Compound	Space group	Case	Method	Remark	Formation energy [eV per atom]	observed
monazite-type lanthanum orthovanadate	-	-	r2SCAN+D4	-	-3.3	-
AlB2-type titanium diboride	-	-	r2SCAN meta-GGA	-	-1.1	formation enthalpy -323.9 kJ/mol
Bi25VO40	C2, monoclinic	-	r2SCAN meta-GGA	-	-1.4	-
zinc(II) oxide	-	-	DFT-LDA	-	-1.7	formation enthalpy -350 kJ/mol (wurtzite, 300 K)
ScGaTi2NbSbO12	Cmm2	no spin	r2SCAN meta-GGA	-	-2.8	-
Li3LaPo3	R-3, rhombohedral	-	r2SCAN+rVV10	-	-1.2	-
Nb2Ru3Ge2	R3m, rhombohedral	-	r2SCAN meta-GGA	-	-0.5	-
Pa2AmO7	R-3m, rhombohedral	-	r2SCAN meta-GGA	-	-3.6	-
caesium lead iodide	I4/mcm, tetragonal	-	DFT (PBEsol)	-	-1.2	CsPbI3 (Pnma): formation enthalpy -538.9 kJ/mol (solution calorimetry in DMSO)
CdZn3Se3Te	R3m, rhombohedral	-	optB88-vdW	doubtful: it includes the strain energy of another functional's geometry	-0.6	-
Rb2NbVS4	P-6m2	-	TM	-	-1.2	-
In2AlBAs4	Amm2, orthorhombic	-	r2SCAN+D4	doubtful: it includes the strain energy of another functional's geometry	-0.2	-